DFT results

Compound  Space group  Case  Functional  Remark  top zone-centre optical mode [cm⁻¹]  observed
C54-TiSi2  -  biaxial ε∥ = -3.6%, (001) plane  HSE06  without LO-TO splitting  455  -
BaAgZnF6  C2  -  r2SCAN  without LO-TO splitting  432  -
Sr2MgSb2  Cmc21  uniaxially strained by -0.8% along [001]  HSE06  without LO-TO splitting  253  -
claudetite II (As2O3)  -  -  r2SCAN+rVV10  without LO-TO splitting  828  highest zone-centre phonon = 814 cm⁻¹ (Raman)
Lu3SeP2  Immm  -  WC  without LO-TO splitting  324  -
ScTiMn4  F-43m  -3% biaxial strain in the (111) plane  PET-OMat-S (machine-learned potential)  without LO-TO splitting  372  -
ordered Mg0.5Zn0.5BeS2  P-42m  biaxial ε∥ = +1%, (001) plane  HSE06  without LO-TO splitting  557  -
NiGe3P4  I-42m  -  r2SCAN  without LO-TO splitting  394  -
2H-WSe2  -  -  rev-vdW-DF2  without LO-TO splitting  300  highest zone-centre phonon = 310 cm⁻¹ (resonant Raman scattering)
Cu2YGaS4  I-4  -  MACE-MPA-0 (machine-learned potential)  without LO-TO splitting  311  -
ordered In0.5Al0.5P0.5Sb0.5  P2221  -  PET-MAD-S 1.6 (machine-learned potential)  without LO-TO splitting  367  -
PbZn3Se3Te  P3m1  -  r2SCAN  without LO-TO splitting  207  -